DFT results

1. Ba5Al5Si (barium aluminum silicide) (space group P-6m2): r²SCAN (remark: metallic, and in good metals electrons carry most of the heat) Pugh's ductility index (B/G) 1.75, longitudinal sound velocity 3.76 km/s, transverse acoustic velocity 2.14 km/s, average speed of sound 2.38 km/s, ΘD 225 K, minimum lattice thermal conductivity 0.45 W/(m K)
2. Sm2BiO2 (samarium bismuth oxide) (space group I4/mmm): r²SCAN ΔEf -2.89 eV/atom
3. dinickel phosphide (space group P-62m): MACE-MPA-0 (a learned potential that was trained on PBE), at its own relaxed structure and not DFT's V/N 11.1 A^3/atom; vs measured: volume = 11.17 Å³/atom (diffraction)
4. Nb2Ru3Ge2 (space group R3m), electrons: HSE06+SOC S (600 K, doping 1e+18 cm⁻³) -528 μV K⁻¹, S (600 K, doping 1e+19 cm⁻³) -338 μV K⁻¹, S (600 K, doping 1e+20 cm⁻³) -156 μV K⁻¹, S (600 K, doping 1e+21 cm⁻³) -44 μV K⁻¹
5. Na2FeCO7P (space group P2_1/m): r2SCAN+U ΔEf -2.12 eV/atom
6. C15 YIr2 (space group Fd-3m): PBEsol+SOC plasma energy ħω_p 2.0 eV, root-mean-square Fermi velocity 0.16 ×10⁶ m/s, logarithmic moment ωln of the Eliashberg function 12 meV, Allen–Dynes root-mean-square phonon frequency ω2 14 meV, λ⟨ω²⟩ 140 meV², phonon energy at 50% of the integrated e-ph coupling strength λ 11 meV
7. magnesium hexafluoroantimonate (space group C2): r2SCAN+rVV10 and r2SCAN (remark: signs depend on the cell's orientation) piezoelectric coefficient d34 -0.9 pC/N, piezoelectric coefficient d36 0.5 pC/N
8. La5Mg intermetallic (space group P-62m): r²SCAN interband imaginary permittivity ε″ at 3 eV 8.2, interband imaginary permittivity ε″ at 5 eV 3.1
9. amorphous Ni63B37: r²SCAN (remark: a learned potential made the glass) mass density 7.736 g/cm3, mean coordination 11.377, average bond length 2.297 angstrom, ΔEf -0.173 eV/atom
10. Y2MnAlC (space group P4/mmm): r²SCAN paramagnetic Curie temperature θp -803 K, maximum spin-wave velocity 96 km/s
11. amorphous HfAl2O5, V on Hf's site, mean over sites: HSE06 (remark: this method missed its lab check; a learned potential made the glass; often inside a band) ε_vert(-1→-2) − E_VBM 6.06 eV, E_CBM − ε_vert(-1→-2) -0.33 eV
12. NaPuS2O8 (space group I-4): HSE06 calculated smallest direct band-gap energy Eg,dir 3.62 eV